Simulation summary

Task: estimate the a Pourbaix diagram (r2SCAN, with tabulated energies of ions and oxides) result for foordite (Nb₂SnO₆) (pH: 7).
Answer: driving force to decompose in water at pH 7 and 1.23 V 0.23 eV per atom, share of its atoms other than O and H that dissolve or leave as gas at pH 7 and 1.23 V 0.00 % and volume of the solids with oxygen that it turns into at pH 7 and 1.23 V, over its own 1.0